First-principles data

r2SCAN with independent particles and HSE06's gap, where absorption reaches 1 per μm gives hexagonal CaZnOS (calcium zinc oxysulfide) (#186) (on the r2SCAN structure) a theoretical optical band gap of 4.07 eV. In experiments on it, the band gap is 3.7 eV (experimental value quoted from Sambrook et al. 2007).
r²SCAN predicts that As replacing N at the interface between AlN and the GaN(0001) substrate (2.85×10¹⁴ per cm²) has a segregation energy from bulk GaN of 0.00 eV, a segregation energy from bulk AlN of -1.58 eV and a partitioning energy (bulk AlN minus bulk GaN) of 1.58 eV.
r2SCAN with HSE06 band edges gives the C<sub>P</sub> defect in orthorhombic BeSnAsP (#24) (in the growth that favours it most) a defect formation energy at the valence band maximum (q = 0) of 2.84 eV and a defect formation energy at the valence band maximum (q = -1) of 2.87 eV.
r2SCAN+rVV10 predicts that Nb(O2)F5 (Imm2) has a closest O–O contact distance of 1.21 Å and a NN Nb–F separation of 1.85 Å.
r²SCAN gives Mg8InGa2 (P-1) a C<sub>11</sub> of 74.0 GPa, a C<sub>12</sub> of 31.7 GPa, a C<sub>13</sub> of 31.9 GPa, a C<sub>22</sub> of 72.2 GPa, a C<sub>23</sub> of 32.1 GPa and a C<sub>33</sub> of 73.2 GPa.
r2SCAN+rVV10 gives triclinic Rb<sub>2</sub>BaCl<sub>6</sub> (#2) a density of 3.10 g/cm^3, a signed distance to the hull of all other phases (positive above) of 39 meV per atom and a cohesive energy of 3.36 eV/atom.
r²SCAN predicts that tetragonal Sc<sub>3</sub>CoRh<sub>2</sub> (#123) has a reflectance at a wavelength of 450 nm of 39 %, a reflectance at a wavelength of 550 nm of 39 %, a reflectance at a wavelength of 633 nm of 50 % and a reflectance at a wavelength of 650 nm of 52 %.
r²SCAN gives tetragonal BaRhZnGa<sub>2</sub> (#123) a zz component of the Ba electric-field-gradient tensor in its principal axis system of 0.58 ×10²¹ V/m², an asymmetry parameter of the electric field gradient at Ba of 0.00, a modulus of the barium nuclear quadrupole coupling e²Qq/h of 3.29 MHz, a highest NQR transition frequency for Ba of 1.64 MHz, a zz component of the Rh electric-field-gradient tensor in its principal axis system of -1.03 ×10²¹ V/m² and an asymmetry parameter of the electric field gradient at Rh of 0.00.
r²SCAN gives Zr4PtZn3 (Pmm2) a n(Zr 4d) per atom summed over filled states of 3.3, a band center ε_4d − E<sub>F</sub> of occupied Zr states of -1.73 eV, a n(Pt 5d) per atom summed over filled states of 8.9, a band center ε_5d − E<sub>F</sub> of occupied Pt states of -4.19 eV, a n(Zn 3d) per atom summed over filled states of 9.9 and a band center ε_3d − E<sub>F</sub> of occupied Zn states of -7.25 eV.
r2SCAN+U predicts that monoclinic MnNpBr<sub>5</sub> (#15) has a zz component of the Mn electric-field-gradient tensor in its principal axis system of -1.39 ×10²¹ V/m², an asymmetry parameter of the electric field gradient at Mn of 0.52, a modulus of the manganese nuclear quadrupole coupling e²Qq/h of 11.1 MHz and a highest NQR transition frequency for Mn of 3.19 MHz.
r2SCAN+rVV10 predicts that monoclinic Na<sub>3</sub>LaPu<sub>2</sub>Te<sub>6</sub> (#12) has an E<sub>form</sub> of -1.5 eV/atom.
r²SCAN predicts that Co3Ni (Pm-3m) has a bulk modulus K of 214 GPa.